Computed values

Compound & Symmetry & Case & Theory & Remark & Result & observed \\
\hline
olivine-type Cd2GeO4 & Pnma & on the r2SCAN structure & HISS & - & computed band gap 3.76 eV & band gap 3.15 eV (indirect) \\
TaTe$_4$(100) (P4/mcc)/Ba$_3$As$_{14}$(001) (P2$_1$/c) & - & - & r²SCAN+rVV10 & this method failed a lab check: work of separation & work of separation 0.27 J/m² & - \\
CuAlBr$_4$ (copper(I) tetrabromoaluminate) & I-4 & - & GW (G₀W₀@r²SCAN) & - & computed band gap 4.38 eV & CuAlBr4 (P-42c): optical gap 4.39 eV (powder, diffuse reflectance onset) \\
CsCl-type ZrRu & - & - & r2SCAN & - & electrons per atom (filled shells, Zr 4d) 2.9; band centre from the Fermi level (filled shells, Zr 4d) -2.97 eV; electrons per atom (filled shells, Ru 4d) 7.4; band centre from the Fermi level (filled shells, Ru 4d) -2.81 eV & - \\
tetragonal zirconia & - & substitutional Ru on the Zr site (Ru$_{\mathrm{Zr}}$), under the most favorable growth conditions for the defect & r²SCAN with HSE06 band edges & further charges may be stable & formation energy with Fermi level at valence band top (charge +3) -3.20 eV; formation energy with Fermi level at valence band top (charge -1) 5.11 eV; formation energy with Fermi level at valence band top (charge -2) 9.59 eV; formation energy with Fermi level at valence band top (charge -3) 13.88 eV & - \\
YAg$_2$Ga$_2$ & I4/mmm & - & r2SCAN & - & absorption of a small sphere in water (400 to 700 nm) 27 μm²/μm³; absorption of a small sphere in water (700 to 1350 nm) 5.1 μm²/μm³ & - \\
NaGdPdO$_3$ & C2/m & - & r2SCAN & - & mean electron effective mass 0.55 electron masses & - \\
InAlAs$_2$ & R3m & 600 K & r²SCAN+rVV10 & - & frequency below which heat is carried (50%) 51 cm-1; frequency below which heat is carried (90%) 117 cm-1 & - \\
La$_3$Rh$_7$Cu$_2$ & R-3m & - & r2SCAN & - & volume 17.6 Å³ per atom & - \\
NiAs-type MgTe & P63/mmc & Sb on Te's site, in the growth that favours it most & r²SCAN+rVV10 with HSE06 band edges & - & formation energy with Fermi level at valence band top (charge +3) 0.85 eV; formation energy with Fermi level at valence band top (charge +2) 0.77 eV; formation energy with Fermi level at valence band top (charge +1) 0.84 eV; formation energy with Fermi level at valence band top (charge 0) 0.95 eV; formation energy with Fermi level at valence band top (charge -1) 1.50 eV & - \\
HfPt2Ga & P63/mmc & - & PET-MAD-S 1.6 (machine-learned potential) & - & lowest optical phonon at the zone centre (negative if imaginary) 58.56 cm⁻¹ & - \\
Mg$_2$SnS$_4$ & Pnma & 300 K & r2SCAN & - & lattice thermal conductivity 2.7 W/(m K); isotopically pure lattice thermal conductivity 2.8 W/(m K); lattice thermal conductivity in 100 nm grains 1.9 W/(m K); lattice thermal diffusivity 1.6 mm²/s; isochoric heat capacity 1.71 MJ/(m³ K); heat capacity weighted anharmonic linewidth percent of frequency 2.2 & - \\